Simulation summary

At the DFT-r2SCAN level, LaPu2O6 (Immm) shows a magnetic moment per atom of 0.00 μ_B/atom. At the r2SCAN+rVV10 level, 1L Bi2Te3 on a VTe2 electrode shows an unrelaxed work of adhesion of 0.264 J/m2, a monolayer–substrate separation of 3.611 angstrom and a work function Φ of the contact of 4.824 eV. At the DFT-PBEsol level, La2ScGe2 (Immm) (remark: without LO-TO splitting) shows a highest phonon wavenumber at q = 0 (without LO–TO splitting) of 242 cm^-1. At the r2SCAN+rVV10 level, C4H10BaN8O6 (P-1) shows an effective mass of holes at 13° to the b-axis of 26 mₑ and an effective mass of holes at 13° to the bc-plane normal of 44 mₑ. At the r2SCAN+rVV10 level, Sr8AuSb5 (I-4) shows a valence-band separation E_v1 − E_v2 of 0.00 eV. According to DFT-r2SCAN, NiAs-type CrTe (P63/mmc) has an average linear thermal expansion coefficient at 300 K of 16.0 ppm/°C, an α_L (full QHA, 300 K) of 17.6 ppm/°C, an electronic contribution to the thermal expansion coefficient of 0.1 ppm/°C, a Grüneisen parameter γ at 300 K of 1.79, a thermal pressure coefficient at 300 K of 3.1 MPa/K and a zero-point volume expansion of 0.45 % of volume. In experiments on it, the linear thermal expansion coefficient is -9.6 10⁻⁶/K (280 to 340 K, variable-temperature X-ray diffraction). According to r2SCAN+rVV10, AgRe4O8F13 (C2) has an atomic volume of 13.1 Å³/atom. According to DFT-HSE06, LiPt(SO4)2 (C2/m) has a theoretical band gap of 2.57 eV. According to DFT-r2SCAN, Mn2Ni9As (P4/mmm) (remark: metallic, and in good metals electrons carry most of the heat) has a B/G of 2.10, a longitudinal elastic wave velocity (v_l) of 5.92 km s⁻¹, a transverse elastic wave velocity v_t of 3.20 km s⁻¹, a Debye velocity of 3.57 km s⁻¹, a θ_Debye of 475 K and a κ_min of 1.4 W/(m K). At the DFT-r2SCAN level, TiNbNi (Ima2) shows a Nb quadrupolar coupling magnitude of 42.7 MHz, a frequency of the uppermost Nb NQR line of 6.69 MHz, a main component V_zz of the EFG tensor at Ni of 0.39 ×10²¹ V/m², a quadrupole asymmetry parameter for nickel of 0.22, a Ni quadrupolar coupling magnitude of 1.51 MHz and a frequency of the uppermost Ni NQR line of 0.762 MHz. According to DFT-HSE06, Ga3Al2N4P (R3m) ((10-10) plane strained biaxially by +1%, remaining dimensions unchanged) has an electronic density of states near the Fermi level (within about 0.2 eV) of 0.046 states/eV per atom, an E_strained − E_unstrained of 3.165 meV/atom and an avg. in-plane stress (+ = tension) of 3.904 GPa. At the DFT-r2SCAN level, La2Rh2Sb (Immm) shows a (ρλ)_max (worst transport axis) of 41.8 ×10⁻¹⁶ Ω m². According to r2SCAN+rVV10, C19H12O2S2 (C2/c) has a main component V_zz of the EFG tensor at O of -16.5 ×10²¹ V/m², a quadrupole asymmetry parameter for oxygen of 0.05, an O quadrupolar coupling magnitude of 10.2 MHz, a frequency of the uppermost O NQR line of 3.06 MHz, a main component V_zz of the EFG tensor at S of 16.6 ×10²¹ V/m² and a quadrupole asymmetry parameter for sulfur of 0.72. At the r2SCAN with HSE06 band edges level, antisite phosphorus on the indium sublattice in chalcopyrite InGaP2 (at the allowed chemical potentials that minimize its formation energy) shows a formation energy ΔE_f with the Fermi level at the center of the bandgap of 1.92 eV. At the r2SCAN+rVV10 level, Imm2 Cu2SnTe3(010) on Fm-3m HfO2(110), fit 2 shows a shortest interfacial contact distance of 2.73 angstrom and an interface dipole potential step ΔV of 0.0587 eV. According to DFT-r2SCAN, TiCoIn (P-62m) has a plasma frequency of 1.78 eV, a root-mean-square Fermi velocity of 1.78 ×10⁵ m/s, a ρλ of 30.2 ×10⁻¹⁶ Ω m², an ω_p,min of 1.39 eV, an ω_p,max of 2.38 eV and a ρλ product along the best axis of 17.7 ×10⁻¹⁶ Ω m². At the r2SCAN+rVV10 level, MgIr2Sn2 (P-3m1) (-1.5% biaxial strain in the (11-20) plane) shows an electronic density of states near the Fermi level (within about 0.2 eV) of 0.381 states/eV per atom. According to DFT-r2SCAN, RhPd2Al2 (Cmmm) has an ε_2 at 0.5 eV excluding the intraband (Drude) term of 20, an ε_2 at 0.75 eV excluding the intraband (Drude) term of 23, an ε_2 at 1 eV excluding the intraband (Drude) term of 30, an ε_2 at 1.25 eV excluding the intraband (Drude) term of 26, an ε_2 at 1.5 eV excluding the intraband (Drude) term of 21 and an ε_2 at 2 eV excluding the intraband (Drude) term of 14. At the DFT-r2SCAN level, AgAu4 (I4/m) shows a bare intraband plasma frequency ħω_p of 8.16 eV, a smallest principal Drude plasma energy ħω_p of 8.05 eV, a localized surface plasmon resonance quality factor −ε_1/ε_2 at 633 nm of 6.1, a solar energy absorption of an opaque layer of 19 %, a light transmittance τ_v of a 10 nm layer of 62 % and a spectral width of the hyperbolic regime of 0.00 eV. According to r2SCAN+rVV10, a (101) slab of AgZnGaS3 (P2_1) has a surface ionisation energy of 5.94 eV. According to r2SCAN with spin–orbit coupling, electrons in pyrargyrite Ag3SbS3 (R3c) (remark: The undoped crystal's own electrons and holes change the coefficient by 10 μV/K or more up to 10¹⁸ per cm³ at 900 K, and the second set's often at heavier doping and lower temperature too. Those values hang on the gap, and on giving electrons and holes the same relaxation time. r2SCAN usually makes a gap too narrow. HSE06 gives these bands a gap of 1.44 eV) has a 600 K Seebeck coefficient when doped to 1e+18 carriers per cubic centimeter of -617 μV K⁻¹, a 600 K Seebeck coefficient when doped to 1e+19 carriers per cubic centimeter of -420 μV K⁻¹, a 600 K Seebeck coefficient when doped to 1e+20 carriers per cubic centimeter of -233 μV K⁻¹ and a 600 K Seebeck coefficient when doped to 1e+21 carriers per cubic centimeter of -83 μV K⁻¹. According to r2SCAN, for the best-conducting or the mean polarisation, Ta4GaSi (I422) (remark: above a zero of ε1 at 1.37 eV that is too damped to count) has a ħω_p of the lowest plasmon (most conductive polarisation or polarisation average) of 20.82 eV. According to DFT-r2SCAN, CaZnGa (P6_3/mmc) has a main component V_zz of the EFG tensor at Ca of 0.19 ×10²¹ V/m², a quadrupole asymmetry parameter for calcium of 0.00, a Ca quadrupolar coupling magnitude of 0.184 MHz, a frequency of the uppermost Ca NQR line of 0.039 MHz, a main component V_zz of the EFG tensor at Zn of 8.42 ×10²¹ V/m² and a quadrupole asymmetry parameter for zinc of 0.00. According to DFT-HSE06, GaSnIrS2 (Cm) has an optical dielectric constant of 10.4, a n of 3.23, a n_max − n_min of 0.199, a sub-bandgap reflectance of 0.278 and a clamped-ion polarisability of 18.1 Å³ per formula unit. According to DFT-r2SCAN, Sc5Al2Te2 (Cmce) has a mean net atomic charge of Sc from Bader analysis of 1.38 e, a mean net atomic charge of Al from Bader analysis of -1.91 e and a mean net atomic charge of Te from Bader analysis of -1.55 e. According to r2SCAN+rVV10 with HSE06 band edges, BaMg2As2(0001)/Sb2S3(100) has a valence band offset of BaMg2As2 with respect to Sb2S3 of 0.91 eV and a conduction band offset of BaMg2As2 with respect to Sb2S3 of 0.70 eV. According to DFT-r2SCAN, Sr2Mg3Pd4 (Cmce) has an ε_2 at 3 eV excluding the intraband (Drude) term of 7.6 and an ε_2 at 5 eV excluding the intraband (Drude) term of 3.7. At the DFT-r2SCAN level, GdPdSn (Pnma) shows an elastic stiffness C11 of 139 GPa, an elastic stiffness C12 of 53.0 GPa, an elastic stiffness C13 of 62.8 GPa, an elastic stiffness C22 of 158 GPa, an elastic stiffness C23 of 99.2 GPa and an elastic stiffness C33 of 154 GPa. At the r2SCAN+rVV10 level, C15H11FN2O3S (P-1) shows a m_e* (10° from [100]) of 2.7 mₑ, an effective electron mass at 17° to the [01−1] direction of 4.6 mₑ and an electron effective mass at 27° from the normal to the ac plane of 28 mₑ. At the DFT-r2SCAN level, Hf2IrZn (P21/m) shows a shortest Hf–Ir distance of 2.66 angstrom and a shortest Ir–Zn distance of 2.76 angstrom. According to DFT-r2SCAN, schafarzikite-type ZnSb2O4 (at 300 kelvin) has a phonon thermal conductivity in the a direction inside one 100 nm grain of 1.4 W/(m K), a κ_L ∥ b (within one 100 nm grain) of 1.4 W/(m K) and a grain-interior phonon thermal conductivity parallel to c at 100 nm grain size of 2.4 W/(m K). According to r2SCAN+rVV10, CuICl (P-1) has a hull distance of 14 meV/atom, a cohesive energy of 2.77 eV per atom, a calculated density of 4.70 g cm⁻³ and a ΔH_f (incl. SOC) of -0.470 eV per atom.